Cu3NbS4 (I-4, tetragonal) by r²SCAN => average volume per atom 20.1 Å³ per atom; vs expt.: Cu3NbS4 (P-43m): volume = 20.80 Å³/atom (294 K, diffraction)
Sc5PS5 (C2/m, monoclinic) by r²SCAN => stiffness matrix element C46 -0.6 GPa
amorphous Si53B34H13 at 2.191 g/cm³ by r²SCAN+rVV10 (remark: a learned potential made the glass; this method failed its lab check; its conductivities tend to be low) => κ_AF at 300 K 0.631 W/mK, 300 K thermal diffusivity 0.341 mm²/s
non-crystalline Ta0.61Ti0.39O2.305 by r²SCAN (remark: a learned potential made the glass) => low-frequency dielectric constant 22.043